Computed values

compound, symmetry, case, experiment, theory, remark, result
CrTi3Se8, #166, -, -, r²SCAN+rVV10, -, field gradient Vzz (Cr) -2.86 ×10²¹ V/m²; field gradient's asymmetry (Cr) 0.03; quadrupole coupling size (Cr) 10.4 MHz; highest NQR line (Cr) 5.19 MHz; field gradient Vzz (Ti) -2.34 ×10²¹ V/m²; field gradient's asymmetry (Ti) 0.05
NpRh3, #221, -, volume = 16.41 Å³/atom (diffraction), DFT (r2SCAN), -, volume 16.2 Å³/atom
sinhalite (MgAlBO4), -, -, -, DFT (r2SCAN), -, "electrons per atom (filled shells, Al 3p) 0.7; band centre from the valence band top (filled shells, Al 3p) -3.77 eV; electrons per atom (filled shells, B 2p) 1.0; band centre from the valence band top (filled shells, B 2p) -4.64 eV; electrons per atom (filled shells, O 2p) 5.1; band centre from the valence band top (filled shells, O 2p) -2.57 eV"
Mg2Hf3Pt3, #193, -, -, DFT (r2SCAN), -, states at the Fermi level 0.54 per eV per atom
α-beryllium iodide, #72, at 300 K, -, r²SCAN+rVV10, -, cubic forces at classical thermal displacements percent of harmonic 21; four phonon percent of heat carrying phonons scattering 21; tunnelling percent of conductivity 6
CeRhIn, #189, -, -, DFT (r2SCAN), -, field gradient Vzz (In) 3.12 ×10²¹ V/m²; field gradient's asymmetry (In) 0.03; quadrupole coupling size (In) 58.3 MHz; highest NQR line (In) 9.72 MHz
In3GaAs4, P3m1, "(11-20) surface, 6.3 Å film", -, r²SCAN+D4, -, surface ionization energy 5.46 eV
La2Ir9Al16, #71, -, -, DFT (r2SCAN), -, "electrons per atom (filled shells, La 5d) 2.2; band centre from the Fermi level (filled shells, La 5d) -2.69 eV; electrons per atom (filled shells, La 4f) 0.2; band centre from the Fermi level (filled shells, La 4f) -1.92 eV; electrons per atom (filled shells, Ir 5d) 8.2; band centre from the Fermi level (filled shells, Ir 5d) -3.29 eV"
Ga3Mo2S7, #174, -, -, DFT (r2SCAN), -, net moment 0.00 μB/atom
PrOs2Si2, #139, -, -, DFT (r2SCAN), -, resistivity times mean free path along worst axis 17.6 ×10⁻¹⁶ Ω m²
La3WO7, #11, -, -, r²SCAN+U, -, net moment 0.00 μB/atom
CuGa4, #63, -, -, DFT (r2SCAN), "metallic, and in good metals electrons carry most of the heat", bulk over shear modulus 3.25; longitudinal sound speed 3.98 km/s; transverse sound speed 1.86 km/s; mean sound speed 2.09 km/s; Debye temperature 243 K; minimum lattice thermal conductivity 0.65 W/(m K)
CdAt2, #166, at 2 GPa, -, r²SCAN+D3(BJ), -, lowest optical phonon at the zone centre (negative if imaginary) 44.37 cm⁻¹
rock-salt cadmium sulfide, -, valence-band holes, -, HSE06 + SOC, -, Seebeck coefficient at 600 K (doping 1e+18 per cm³) 800 μV/K; Seebeck coefficient at 600 K (doping 1e+19 per cm³) 602 μV/K; Seebeck coefficient at 600 K (doping 1e+20 per cm³) 404 μV/K; Seebeck coefficient at 600 K (doping 1e+21 per cm³) 205 μV/K
BaNi4As3, P4/mmm, -, -, DFT (r2SCAN), -, width of hyperbolic range 0.08 eV; mean interband ε2 from 800 to 2500 nm 29
Mg8Ag2Au, #12, -, -, DFT (r2SCAN), -, absorption of a small sphere in water (400 to 700 nm) 10 μm²/μm³; absorption of a small sphere in water (700 to 1350 nm) 3.2 μm²/μm³